Crystal  Symmetry  Case  experiment  Theory  Remark  Result
ordered Ga0.2Al0.8As  I-4m2  -  -  PET-OMAD-S (machine-learned potential)  -  lowest optical phonon at the zone centre (negative if imaginary) 62.54 cm⁻¹; mean linear thermal expansion coefficient at 300 K 3.318 10⁻⁶/K; mean Grüneisen parameter at 300 K 0.408; heat capacity at constant pressure at 300 K 44.82 J/(mol K); entropy at 298.15 K 60.28 J/(mol K)
Au5Al3  P4/mmm  -  -  r²SCAN  -  energy above hull 47 meV/atom; cohesive energy 3.79 eV/atom; states at Fermi level 0.23 per eV per atom; unenhanced Sommerfeld coefficient 4.24 mJ/(mol K²); density 13.47 g/cm³; formation energy with spin-orbit coupling -0.329 eV/atom
Ba2LaAg3O6  P4/mmm  -  -  r²SCAN  -  energy above hull 81 meV/atom; cohesive energy 4.60 eV/atom; states at Fermi level 0.12 per eV per atom; unenhanced Sommerfeld coefficient 3.2 mJ/(mol K²); density 6.54 g/cm³
TlSbTe2  R-3m  -  -  r2SCAN+rVV10  -  vibrational entropy (50 K) 52.0 J/(mol K); vibrational entropy (100 K) 108.4 J/(mol K); vibrational entropy (200 K) 173.6 J/(mol K); vibrational entropy (298 K) 212.8 J/(mol K); vibrational entropy (600 K) 282.0 J/(mol K); vibrational entropy (1000 K) 333.2 J/(mol K)
Sc2Se3  C2/c  -  -  PET-OMAD-S (machine-learned potential)  -  lowest optical phonon at the zone centre (negative if imaginary) 58.91 cm⁻¹; mean linear thermal expansion coefficient at 300 K 12.21 10⁻⁶/K; mean Grüneisen parameter at 300 K 1.076; heat capacity at constant pressure at 300 K 119.45 J/(mol K); entropy at 298.15 K 173.75 J/(mol K)
Hf3O3N2  Cm  -  -  r²SCAN  -  isochoric heat capacity (50 K) 25.6 J/(mol K); isochoric heat capacity (100 K) 65.6 J/(mol K); isochoric heat capacity (200 K) 119.2 J/(mol K); isochoric heat capacity (298 K) 150.4 J/(mol K); isochoric heat capacity (600 K) 184.0 J/(mol K); isochoric heat capacity (1000 K) 193.6 J/(mol K)
post-perovskite CaPtO3  -  -  Grüneisen parameter 1.16 (291 K, expansion and compression by neutron powder diffraction)  r²SCAN  -  mean linear thermal expansion coefficient at 300 K 7.043 10⁻⁶/K; mean Grüneisen parameter at 300 K 1.311; heat capacity at constant pressure at 300 K 95.00 J/(mol K); entropy at 298.15 K 89.05 J/(mol K)
AgZnInTe3  Cm  -  -  r2SCAN, harmonic, at constant volume  -  harmonic heat capacity at 298 K by r2SCAN 145.8 J/(mol K)
ScAg2Al  Fm-3m  -  -  r²SCAN  -  energy above hull 0.0 meV/atom; cohesive energy 3.67 eV/atom; states at Fermi level 0.37 per eV per atom; unenhanced Sommerfeld coefficient 3.52 mJ/(mol K²); density 6.77 g/cm³
CaSeO4·2H2O  C2/c  -  -  r2SCAN+rVV10  -  isochoric heat capacity (50 K) 35 J/(mol K); isochoric heat capacity (100 K) 83 J/(mol K); isochoric heat capacity (200 K) 144 J/(mol K); isochoric heat capacity (298 K) 181 J/(mol K); isochoric heat capacity (600 K) 232 J/(mol K); isochoric heat capacity (1000 K) 257 J/(mol K)
ZrNbGa  I4/mmm  -  -  r²SCAN  -  energy above hull 0.0 meV/atom; cohesive energy 5.50 eV/atom; states at Fermi level 0.86 per eV per atom; unenhanced Sommerfeld coefficient 6.06 mJ/(mol K²); density 7.44 g/cm³
TbPdSb2  P4/nmm  -  -  r²SCAN  4f levels left out  energy above hull 65 meV/atom; states at Fermi level 0.55 per eV per atom; unenhanced Sommerfeld coefficient 5.16 mJ/(mol K²); density 8.99 g/cm³; formation energy with spin-orbit coupling -0.886 eV/atom
eta-Hf3N2  R-3m  -  -  r2SCAN, harmonic  -  vibrational entropy at 298 K by r2SCAN 124.5 J/(mol K); highest phonon at Γ without the LO shift by r2SCAN 519 cm⁻¹; most imaginary phonon (negative, or 0 if there is none) by r2SCAN 0 cm⁻¹; lowest optical phonon at Γ (negative if imaginary) by r2SCAN 96 cm⁻¹; mean phonon frequency by r2SCAN 282 cm⁻¹; zero-point energy by r2SCAN 52.5 meV per atom
Nb4V2Zn3C3  C2/c  -  -  r²SCAN  -  energy above hull 74 meV/atom; cohesive energy 5.63 eV/atom; states at Fermi level 0.37 per eV per atom; unenhanced Sommerfeld coefficient 10.6 mJ/(mol K²); density 7.23 g/cm³
SrCoGe2  R-3m  (11-20) surface, 4.0 Å film  -  PBEsol+DMFT  -  electronic heat capacity coefficient γ 16.872 mJ/(mol K²)
Sr3Pd6As4P2  Immm  -  -  r²SCAN  -  energy above hull 0.0 meV/atom; cohesive energy 4.08 eV/atom; states at Fermi level 0.37 per eV per atom; unenhanced Sommerfeld coefficient 12.9 mJ/(mol K²); density 7.28 g/cm³